DFT results

LDA run on CdAl4As4Te (space group R3m, rhombohedral) finished: computed VBM–CBM gap = 0.75 eV
r2SCAN+D3(BJ) run on C6H10O6 (space group C2, monoclinic), at 2 GPa finished: computed VBM–CBM gap = 4.61 eV
HSE06 run on Ba2CoRuO6 (space group Cm) finished: computed VBM–CBM gap = 1.63 eV
HSE06 run on KCr2Te4 (space group P2/m) finished: computed VBM–CBM gap = 0.00 eV
HSE06 run on Y2Mo1.5Mn0.5O7 (space group Fd-3m, cubic), randomly mixed alloy finished: computed VBM–CBM gap = 1.19 eV
HSE06 run on Ga2AlN3 (space group Imm2) finished: computed VBM–CBM gap = 3.77 eV; vs expt.: Ga2AlN3 (alloy, P63mc): band gap = 4.09 eV (film, photoluminescence peak)
r2SCAN+rVV10 run on CuRuO4 (copper ruthenium oxide) (space group I4_1/a, tetragonal) finished: computed VBM–CBM gap = 0.00 eV
r2SCAN run on Ag-Ga-Al compound AgGaAl (space group F-43m, cubic) finished: computed VBM–CBM gap = 0.00 eV
HSE06 run on CeMnBr6 (cerium manganese bromide) (space group P-31m, trigonal) finished: computed VBM–CBM gap = 1.99 eV
TASK run on pyrite-type RuS2 (space group Pa-3), at 6 GPa finished: computed VBM–CBM gap = 0.97 eV; vs expt.: RuS2 (Pa-3) at ambient pressure: band gap = 1.4 eV
PBEsol+D3(BJ) run on Mg2SnSiN4 (space group I-42m, tetragonal), -4.5% uniaxial strain along [100], other dimensions held finished: computed VBM–CBM gap = 1.63 eV
PBEsol run on LaGe2NbO8 (space group I-4m2, tetragonal) finished: computed VBM–CBM gap = 2.54 eV
r2SCAN+U+rVV10 run on Pb2NiF6 (lead nickel fluoride) (space group P4_2/ncm, tetragonal) finished: computed VBM–CBM gap = 4.40 eV
B1WC run on half-Heusler LiZnAs (space group F-43m, cubic) finished: computed VBM–CBM gap = 1.53 eV; vs expt.: band gap = 1.51 eV
HSE06 run on Ga4Bi3As (gallium bismuth arsenide) (space group R3m, rhombohedral) finished: computed VBM–CBM gap = 0.00 eV